DFT results

PBEsol predicts that Pt$_2$CuIn (space group No. 123) (on the lattice of Pt2CuAl) has a density of states within about 0.2 eV of the Fermi level of 0.202 states/eV per atom and a mean Fermi velocity of 7.588 10⁵ m/s.

r2SCAN predicts that LiCa10In (space group I4/mmm) has a volume of 38.4 Å³/atom.

Measurements on Mo (Im-3m) find a volume of 15.57 Å³/atom (diffraction). optB88-vdW predicts that Mo (space group Im-3m) has a volume of 15.9 Å³/atom.

GFN1-xTB (tight binding) gives ordered MoS$_{1.5}$Se$_{0.5}$ (space group No. 25) (remark: doubtful: it relaxed to a cell whose proportions differ from the given one's by over 8%) a volume of 18.5 Å³/atom.

PBE predicts that Gd$_3$Pd$_2$N$_3$ (space group No. 139) has a volume of 16.0 Å³/atom.

Experimentally, unstrained ZnO (P63mc) has a volume of 11.90 Å³/atom (298 K, diffraction). RPBE gives zinc blende ZnO (+0.75% biaxial strain in the (001) plane) a volume of 12.9 Å³/atom.

When unstrained YB2 (P6/mmm) is measured, the volume is 12.12 Å³/atom (diffraction). PBEsol gives AlB2-type yttrium diboride (+0.75% biaxial strain in the (10-10) plane) a volume of 12.0 Å³/atom.

PET-OMAD-S (machine-learned potential) gives TaAl$_5$ (space group No. 182) a volume of 15.8 Å³/atom.

When PbTe (Fm-3m) is measured, the smallest direct gap is 0.32 eV (rocksalt, 300 K). PBE0 gives rock salt lead telluride (space group No. 225) a computed smallest direct gap of 1.589 eV.

HSE06 gives Tl2Cu2SnSe4 (space group C222) a computed least direct gap of 1.31 eV and a density of 6.68 g/cm³.

Experiment gives unstrained La (β (fcc, A1), Fm-3m) a density of 6.19 g/cm³ (phase stable above 310 C). PBEsol predicts that fcc lanthanum (space group No. 225) (+2% biaxial strain in the (001) plane) has a density of 6.739 g/cm³, a mean distance to the nearest neighbour of 3.626 Å, a shortest distance from La to its first shell of neighbours of 3.626 Å, a longest distance from La to its first shell of neighbours of 3.684 Å and a strain normal to the (001) plane of -1.222 %.

r2SCAN predicts that AlAcO$_3$ (space group No. 221) has a volume of 11.5 Å³/atom.